[measured] CaSO4 (C222, Z = 6, diffraction): conventional cell volume = 530.9 Å³, or 14.75 Å³ per atom